Calculated properties

With r2SCAN meta-GGA, we obtain for Zr4Rh12P (Im-3m) an electrons per atom (filled shells, Zr 4d) of 2.8, a band centre from the Fermi level (filled shells, Zr 4d) of -2.86 eV, an electrons per atom (filled shells, Rh 4d) of 8.2, a band centre from the Fermi level (filled shells, Rh 4d) of -2.79 eV, an electrons per atom (filled shells, P 3p) of 3.2 and a band centre from the Fermi level (filled shells, P 3p) of -6.33 eV.
With r2SCAN meta-GGA, we obtain for CS5Sc5 (No. 12) a resistivity times mean free path along worst axis of 38.1 ×10⁻¹⁶ Ω m².
With r2SCAN+rVV10, we obtain for BeBiCs4Sb (No. 160) a volume of 50.2 Å³/atom.
Calculations on Ba5Br5Ga (No. 12) with r2SCAN+rVV10 yield a field gradient Vzz (Ga) of 3.60 ×10²¹ V/m², a field gradient's asymmetry (Ga) of 0.48, a quadrupole coupling size (Ga) of 14.9 MHz and a highest NQR line (Ga) of 7.73 MHz.
With DD-PBE0, we obtain for HfTiO4 (Cmmm) a computed band gap of 3.66 eV. As measured, HfTiO4 (orthorhombic, Pbcn) has an optical gap of 3.42 eV (film, annealed, indirect allowed transition, XPS Hf:Ti 0.38:0.62, optical absorption).
Calculations on Fe6GaMn(10-11) (No. 187) (terminated by a half layer of Fe over 2 Fe and FeGa and, on the other side, terminated by a half layer of Fe over MnFe) with r2SCAN meta-GGA yield a mean surface energy of 2.17 J/m² and a mean tensile surface stress averaged over directions of 0.8 N/m.
Calculations on ErNiSi3 (No. 65) with r2SCAN meta-GGA yield a vibrational free energy (50 K) of 46 meV/atom, a vibrational free energy (100 K) of 43 meV/atom, a vibrational free energy (200 K) of 31 meV/atom, a vibrational free energy (298 K) of 8 meV/atom, a vibrational free energy (600 K) of -100 meV/atom and a vibrational free energy (1000 K) of -302 meV/atom.
With rVV10, we obtain for VTe2 (P63mc) a computed band gap of 0.00 eV.
Calculations on R-3m Sr2NI(10-14) on F-43m TiNiSn(110) with r2SCAN+rVV10 yield a work of separation of 1.33 J/m², a shortest distance across of 1.88 Å and an interface dipole of -2.29 eV.
With r2SCAN+rVV10, we obtain for BCaSi(11-20) (No. 187) (t_film = 8.8 Å) (remark: doubtful) a density of states within about 0.2 eV of the Fermi level of 0.358 states/eV per atom.
Calculations on the cubic ZrN(100)/cubic LaMg2(100) interface with r2SCAN+rVV10 yield a work of separation of 1.75 J/m², a shortest distance across of 2.24 Å and a contact potential of -1.36 eV.
Calculations on 2H beta-GaSe with rev-vdW-DF2 yield a computed smallest direct gap of 0.708 eV. Experimentally, it has a smallest direct gap of 1.97 eV (powder, diffuse reflectance).